We ran r2SCAN on CdSe (space group Fm-3m) and found that its pressure dependence ∂ν_i/∂P of the highest-frequency vibration is 6.9 cm-1/GPa, its Grüneisen parameter γ_i of the highest-wavenumber mode is 5.30, its min. Grüneisen γ (modes ≥ 50 cm-1) is 5.3 and its K_0 is 70 GPa. Experiment gives it a bulk modulus of 74 GPa (6-coordinate, high-pressure phase).
When MnB4 (space group Immm, #71) is calculated with r2SCAN, the pressure dependence ∂ν_i/∂P of the highest-frequency vibration is 4.2 cm-1/GPa, the Grüneisen parameter γ_i of the highest-wavenumber mode is 1.17, the min. Grüneisen γ (modes ≥ 50 cm-1) is 0.41 and the K_0 is 277 GPa. In experiments on MnB4 (monoclinic, Peierls-distorted, P21/c), the bulk modulus is 254 GPa (synchrotron powder X-ray diffraction in diamond anvil cell).
When CoSc3C4 (space group Immm, #71) is calculated with r2SCAN, the pressure dependence ∂ν_i/∂P of the highest-frequency vibration is 5.1 cm-1/GPa, the Grüneisen parameter γ_i of the highest-wavenumber mode is 0.88, the min. Grüneisen γ (modes ≥ 50 cm-1) is 0.56 and the K_0 is 182 GPa.
When Cu2LuO4 (space group C2/c, #15) is calculated with r2SCAN, the pressure dependence ∂ν_i/∂P of the highest-frequency vibration is 4.0 cm-1/GPa, the Grüneisen parameter γ_i of the highest-wavenumber mode is 1.10, the min. Grüneisen γ (modes ≥ 50 cm-1) is 0.18 and the K_0 is 179 GPa.
When TiSn3O8 (space group Immm) is calculated with r2SCAN, the pressure dependence ∂ν_i/∂P of the highest-frequency vibration is 6.0 cm-1/GPa, the Grüneisen parameter γ_i of the highest-wavenumber mode is 1.63, the min. Grüneisen γ (modes ≥ 50 cm-1) is -5.7 and the K_0 is 210 GPa.
We ran r2SCAN on Nb7B4C4 (space group Immm) and found that its pressure dependence ∂ν_i/∂P of the highest-frequency vibration is 4.5 cm-1/GPa, its Grüneisen parameter γ_i of the highest-wavenumber mode is 1.78, its min. Grüneisen γ (modes ≥ 50 cm-1) is 0.8 and its K_0 is 292 GPa.
We ran r2SCAN on GaCo4Mn3 (space group I4/mmm, #139) and found that its pressure dependence ∂ν_i/∂P of the highest-frequency vibration is 3.1 cm-1/GPa, its Grüneisen parameter γ_i of the highest-wavenumber mode is 1.95, its min. Grüneisen γ (modes ≥ 50 cm-1) is 1.34 and its K_0 is 197 GPa.
When Ga2FeS4 (space group I-42m, #121) is calculated with r2SCAN, the pressure dependence ∂ν_i/∂P of the highest-frequency vibration is 8.2 cm-1/GPa, the Grüneisen parameter γ_i of the highest-wavenumber mode is 1.12, the min. Grüneisen γ (modes ≥ 50 cm-1) is -0.4 and the K_0 is 50 GPa.
When Ta2C (space group Pbcn, #60) is calculated with r2SCAN, the pressure dependence ∂ν_i/∂P of the highest-frequency vibration is 3.6 cm-1/GPa, the Grüneisen parameter γ_i of the highest-wavenumber mode is 1.40, the min. Grüneisen γ (modes ≥ 50 cm-1) is 0.6 and the K_0 is 281 GPa.
We ran r2SCAN on Tb2Ru2O7 (space group Fd-3m) and found that its pressure dependence ∂ν_i/∂P of the highest-frequency vibration is 5.0 cm-1/GPa, its Grüneisen parameter γ_i of the highest-wavenumber mode is 1.53, its min. Grüneisen γ (modes ≥ 50 cm-1) is 0.44 and its K_0 is 212 GPa.
When Rh3La2Si5 (space group Ibam, #72) is calculated with r2SCAN, the pressure dependence ∂ν_i/∂P of the highest-frequency vibration is 5.8 cm-1/GPa, the Grüneisen parameter γ_i of the highest-wavenumber mode is 2.22, the min. Grüneisen γ (modes ≥ 50 cm-1) is -2.0 and the K_0 is 142 GPa.
When IrGe4 (space group P3121) is calculated with r2SCAN, the pressure dependence ∂ν_i/∂P of the highest-frequency vibration is 2.5 cm-1/GPa, the Grüneisen parameter γ_i of the highest-wavenumber mode is 1.18, the min. Grüneisen γ (modes ≥ 50 cm-1) is 0.8 and the K_0 is 123 GPa.
We ran r2SCAN on CaZn2Al2 (space group I4/mmm) and found that its pressure dependence ∂ν_i/∂P of the highest-frequency vibration is 8.0 cm-1/GPa, its Grüneisen parameter γ_i of the highest-wavenumber mode is 1.98, its min. Grüneisen γ (modes ≥ 50 cm-1) is 1.3 and its K_0 is 69 GPa.
We ran r2SCAN on LaCa2SbO6 (space group P21/c, #14) and found that its pressure dependence ∂ν_i/∂P of the highest-frequency vibration is 5.8 cm-1/GPa, its Grüneisen parameter γ_i of the highest-wavenumber mode is 1.08, its min. Grüneisen γ (modes ≥ 50 cm-1) is -1.6 and its K_0 is 130 GPa.
When Mg2B2O5 (space group P-1) is calculated with r2SCAN, the pressure dependence ∂ν_i/∂P of the highest-frequency vibration is 6.2 cm-1/GPa, the Grüneisen parameter γ_i of the highest-wavenumber mode is 0.50, the min. Grüneisen γ (modes ≥ 50 cm-1) is -0.25 and the K_0 is 121 GPa.
We ran r2SCAN on LaB2O4F (space group Pbca) and found that its pressure dependence ∂ν_i/∂P of the highest-frequency vibration is 6.5 cm-1/GPa, its Grüneisen parameter γ_i of the highest-wavenumber mode is 0.34, its min. Grüneisen γ (modes ≥ 50 cm-1) is -1.6 and its K_0 is 82 GPa.